Computed values

LaNi2PSb (space group P4/nmm) by DFT (r2SCAN) -> mean Bader basin volume (La) 20.6 Å³, mean Bader basin volume (Ni) 13.7 Å³, mean Bader basin volume (Sb) 24.3 Å³, mean Bader basin volume (P) 17.4 Å³
ordered GaSb0.125As0.875 (space group F-43m), O_i by the study of a defect (r2SCAN, against HSE06's band edges) -> defect's formation energy in mid-gap, under the growth that favours it 2.18 eV, interstitial's formation energy in mid-gap, from its element -0.98 eV
O11Te4Y2 (space group C2/c), at 600 K by DFT (r2SCAN) -> lattice thermal conductivity 1.6 W/(m K), isotopically pure lattice thermal conductivity 1.6 W/(m K), lattice thermal conductivity in 100 nm grains 1.4 W/(m K), lattice thermal diffusivity 0.59 mm²/s, isochoric heat capacity 2.65 MJ/(m³ K), heat capacity weighted anharmonic linewidth percent of frequency 5.5
ScInN2 (space group P-4m2), 1 + 1 superlattice by DFT (r2SCAN) -> elastic Debye temperature 411.3 K
LuScB2O6 (space group R-3) by DFT-PBEsol -> lowest optical phonon at the zone centre (negative if imaginary) 123.0 cm⁻¹
Pb3O4 (space group Pbam), +3% uniaxial strain along [010] by DFT (r2SCAN) (remark: without LO-TO splitting) -> highest zone-center phonon 508 cm⁻¹; vs expt.: unstrained Pb3O4 (minium, P42/mbc): highest zone-centre phonon 548 cm⁻¹ (powder, 295 K, micro-Raman)
F6MgSrZn (space group P-31c), Er_Sr, in the growth that favours it most by r2SCAN with HSE06 band edges -> formation energy with Fermi level in mid gap 0.10 eV
PtRh6Zn (space group C2/m) by DFT (r2SCAN) -> states at the Fermi level 1.09 per eV per atom